Calculated properties

With r²SCAN, we obtain for trigonal silver fulminate (AgNCO) (R-3) a unit cell dimension c of 5.673 angstrom, a volumetric mass density of 3.762 g cm⁻³ and a ⟨dNN⟩ of 1.430 angstrom. Experiment gives it a = 15.39, c = 5.713 Å (diffraction) and a density of 3.796 g/cm³ (trigonal, single crystal, X-ray density, X-ray diffraction). Calculations on Mg2AsPSe6 (R3) with HSE06+D3 yield a volumetric mass density of 4.210 g cm⁻³, a ⟨dNN⟩ of 2.339 angstrom, a lattice constant a of 6.428 angstrom, a unit cell dimension c of 20.78 angstrom, a mean P–neighbor distance (4 nearest neighbors) of 2.216 angstrom and a mean As–neighbor distance (4 nearest neighbors) of 2.302 angstrom. Calculations on Y4Ni2Zn5 (P2/m) with r²SCAN yield a N(EF) of 0.70 per eV per atom. With r2SCAN+U, we obtain for BiCu2F8 (No. 23) an EFG tensor eigenvalue Vzz for Bi of 13.0 ×10²¹ V/m², a Bi quadrupolar asymmetry parameter ηQ of 0.99, an absolute value of eQV_zz/h at the bismuth nucleus of 133 MHz, a highest ν_NQR(Bi) of 20.3 MHz, an EFG tensor eigenvalue Vzz for Cu of -19.4 ×10²¹ V/m² and a Cu quadrupolar asymmetry parameter ηQ of 0.05. Calculations on Bi2O7Ti2 (No. 92) with r2SCANh (remark: without LO-TO splitting) yield a highest optical phonon frequency at Γ of 807 cm-1. With r2SCAN+rVV10, we obtain for Ca3CeP6Th2 (No. 12) an electron effective mass at 5° from the normal to the ab plane of 7.2 m_0, a me*[010] of 8.7 m_0 and a me* at 5° from a of 9.4 m_0. With r²SCAN, we obtain for YAu2Ga3 (C2/m) a calculated Eg of 0.00 eV. Calculations on KNaRbSb (No. 186) with PBEsol yield a hole eff. mass (directional harmonic avg.) of 0.686 m_0, a GH of 9.11 GPa, a Young's modulus E in the Hill approximation of 22.61 GPa, a single-crystal elastic constant C11 of 30.35 GPa and a single-crystal elastic constant C12 of 9.42 GPa.